{"compound": "ClTl", "space_group": "P6_3/mmc, hexagonal", "method": "DFT-HSE06", "calculated Eg^dir [eV]": 2.81, "experiment": "ClTl (CsCl structure, Pm-3m): smallest direct gap = 3.41 eV (4.2 K, X6+ to X6-)"}
{"compound": "LiBO2", "space_group": "P21/c", "method": "DFT-r2SCAN", "average volume per atom [Å3/atom]": 9.2, "experiment": "volume = 9.26 Å³/atom (diffraction)"}
{"compound": "wurtzite InSb", "system": "initial structure: wurtzite", "method": "DFT-PBE", "average volume per atom [Å3/atom]": 36.1, "experiment": "InSb (F-43m): volume = 33.85 Å³/atom (diffraction)"}
{"compound": "Br2Ca3S2", "space_group": "I4/mmm, tetragonal", "method": "vdW-DF-cx", "calculated bandgap [eV]": 2.98}
{"compound": "As in GaN", "method": "HSE06 configuration-coordinate curves (equal parabolas), with PBE+U band edges corrected to HSE06", "nonradiative hole capture barrier [eV]": 0.0685}
{"compound": "LiN4Zr3", "space_group": "I4/mmm, tetragonal", "method": "DFT-r2SCAN", "mass per unit volume [g/cm^3]": 6.05, "signed distance to the hull of all other phases (positive above) [meV per atom]": 15, "cohesive energy (E_coh) [eV per atom]": 6.48, "electronic DOS g(EF) [per eV per atom]": 0.14}
{"compound": "AgNaSc2Se3Te", "space_group": "Pmmm, orthorhombic", "method": "DFT (LDA)", "density of states within about 0.4 eV of the Fermi energy [states/eV per atom]": 0.258}
{"compound": "Ag2Li2NaPd", "space_group": "P4/mmm, tetragonal", "method": "DFT-r2SCAN", "r2SCAN electron-phonon resistivity at 300 K in the lowest-resistivity direction [μΩ-cm]": 4.60, "ρ_max/ρ_min over crystal directions in r2SCAN": 1.58, "phonon-limited resistivity at 77 K from the Ziman formula (r2SCAN) [μΩ-cm]": 1.01, "temperature coefficient of the phonon-limited resistivity at 300 K in r2SCAN [% per K]": 0.361, "r2SCAN Drude scattering time τ at 300 K [fs]": 20.7, "r2SCAN plasma frequency [eV]": 6.72}
{"compound": "PdSn4", "space_group": "Im-3m", "method": "DFT-r2SCAN", "calculated bandgap [eV]": 0.00}
{"compound": "OsO2", "space_group": "P42/mnm", "system": "+3% biaxial strain in the (001) plane", "method": "DFT-r2SCAN", "ρ0 × λ (∥ c) [10⁻¹⁶ Ω m²]": 16.95, "elastic strain energy [meV per atom]": 26.89, "average of the two in-plane principal stresses (tension taken as positive) [GPa]": 13.07}
{"compound": "MgTiSeCl3", "space_group": "P-3m1", "method": "r²SCAN+U+rVV10", "average volume per atom [Å3/atom]": 22.5}
{"compound": "L10 CuNi", "method": "DFT-r2SCAN", "lowest zone-centre optic mode frequency (negative when imaginary) [1/cm]": 197.3, "phonon contribution to the basal-plane electrical resistivity at 300 K [μΩ-cm]": 3.942, "phonon-limited resistivity along the c axis at 300 K [μΩ-cm]": 4.210, "e-ph coupling constant": 0.139, "electron mean free path at 300 K [nm]": 19.20}
{"compound": "B2NiTa", "space_group": "Pnma, orthorhombic", "system": "(101)-oriented surface, ISPIN = 1", "method": "DFT-r2SCAN", "work function φ [eV]": 4.54}
{"compound": "NaO6RuSrTc", "space_group": "P2_1, monoclinic", "method": "DFT-r2SCAN", "calculated Eg^dir [eV]": 0.24}
{"compound": "K2AuSb", "space_group": "Cmcm", "method": "r²SCAN+rVV10", "mass per unit volume [g/cm^3]": 5.02, "signed distance to the hull of all other phases (positive above) [meV per atom]": -37, "cohesive energy (E_coh) [eV per atom]": 2.70}
{"compound": "La3Sb2Th", "space_group": "P-4m2, tetragonal", "method": "DFT-r2SCAN", "formation enthalpy [eV per atom]": -0.94}
{"compound": "HfO6TaY", "space_group": "C2/c, monoclinic", "method": "a calculation of effective masses (r²SCAN on HSE06's structure, without spin-orbit coupling)", "⟨mh*⟩ (r²SCAN) [m_e]": 1.22, "DOS effective mass of electrons mde [m_e]": 1.72, "electron effective mass in the lightest direction [m_e]": 1.17, "maximum directional electron effective mass [m_e]": 10.93, "vertical energy gap from the conduction band edge to the next band up [eV]": 0.55, "density of states effective mass of holes mdh [m_e]": 1.81}
{"compound": "LaMnGe2", "space_group": "I-4m2", "method": "DFT-r2SCAN", "average volume per atom [Å3/atom]": 21.3}
{"compound": "NaSi", "space_group": "I4_1/acd, tetragonal", "method": "PBE0@PBE", "calculated min. direct gap [eV]": 2.015}
{"compound": "Fe3O4", "space_group": "Imma, orthorhombic", "method": "r²SCANh", "mass per unit volume [g/cm^3]": 5.18, "experiment": "Fe3O4 (inverse spinel, Fd-3m): density = 5.2 g/cm³"}
{"compound": "ordered Zr0.5Ti0.5Ge", "space_group": "Pmma, orthorhombic", "method": "DFT-PBEsol", "average volume per atom [Å3/atom]": 17.1}
{"compound": "CaO2Tl5", "space_group": "R-3m, rhombohedral", "method": "DFT-r2SCAN", "magnetization M [μB/atom]": 0.00}
{"compound": "HfI2SbZr", "space_group": "P3m1, trigonal", "method": "r²SCAN+rVV10", "calculated bandgap [eV]": 0.00}
{"compound": "Cd3I3Sb", "space_group": "Pm, monoclinic", "method": "DFT-HSE06", "calculated Eg^dir [eV]": 1.59}